{"compound": "YAg4In", "space_group": "F-43m", "method": "r2SCAN meta-GGA", "V/N [Å³ per atom]": 20.0}
{"compound": "rock-salt NbC", "space_group": "Fm-3m", "system": "-0.75% uniaxial strain along [001]", "method": "SevenNet-0 (machine-learned potential)", "V/N [Å³ per atom]": 11.4, "experiment": "unstrained NbC (Fm-3m): volume = 11.16 Å³/atom (diffraction)"}
{"compound": "CaAl2Si2-type BaMg2As2", "space_group": "P-3m1", "method": "DFT (PBEsol)", "V/N [Å³ per atom]": 26.4}
{"compound": "sodium yttrium bromide", "space_group": "R3", "method": "DFT (PBE)", "V/N [Å³ per atom]": 32.1}
{"compound": "Nb₃TaO₈", "space_group": "C222", "method": "DFT (PBEsol)", "V/N [Å³ per atom]": 11.7}
{"compound": "SrHfF6", "space_group": "Cmme", "method": "DFT (PBE)", "V/N [Å³ per atom]": 14.2, "experiment": "SrHfF6 (P21/c): volume = 15.94 Å³/atom (293 K, diffraction)"}
{"compound": "V2Ga5", "space_group": "P4/mbm", "method": "DFT (PBE)", "V/N [Å³ per atom]": 15.5, "experiment": "volume = 15.47 Å³/atom (diffraction)"}
{"compound": "Rb2GeCl6", "space_group": "Fm-3m", "method": "vdW-DF-cx", "V/N [Å³ per atom]": 27.0}